| formula | space group | system | functional | volume [Å³/atom] | measured |
|---|---|---|---|---|---|
| CaTiIrAl | P4/nmm | -1.5% biaxial strain in the (110) plane | PBEsol | 16.7 | - |
| Sr9In4N | I4/m | - | r2SCAN | 36.3 | - |
| Ba5Ir2O10 | C222_1 | - | r2SCAN | 16.3 | - |
| C6H6BIO2 | P-1 | pressure: 1.5 GPa | rVV10 | 10.7 | C6H6BIO2 (P-1) at ambient pressure: volume = 12.37 Å³/atom (193 K, diffraction) |
| Sc2NbPt6Ni3 | C2/m | - | r²SCAN+rVV10 | 14.5 | - |
| CrNi7As2Te2 | I4/mmm | - | r2SCAN | 15.3 | - |
| Ag4NiF6 | P4/mnc | - | r²SCAN+U | 13.8 | - |
| Sc4Co3Zn | P4/mmm | - | r2SCAN | 16.3 | - |
| Sc2MgIn9 | P4/mmm | - | r2SCAN | 23.1 | - |
| C7H4ClFO | P2_1/c | - | r²SCAN+rVV10 | 11.2 | - |
| Na2CaSiS4 | P2_12_12 | - | HSE06 | 21.9 | - |
| MgZrPd2 | I-4m2 | - | EAM (force field) | 18.5 | - |
| Y6AgAu3In2 | I4mm | - | r2SCAN | 24.3 | - |
| Li2MgTi9O20 | Pm | - | r2SCAN | 11.2 | - |
| La3CoSn | Pm-3m | +0.8% (111) biaxial strain | OFR2 | 28.9 | - |
| K2PdF3Br | Amm2 | - | r2SCAN | 20.1 | - |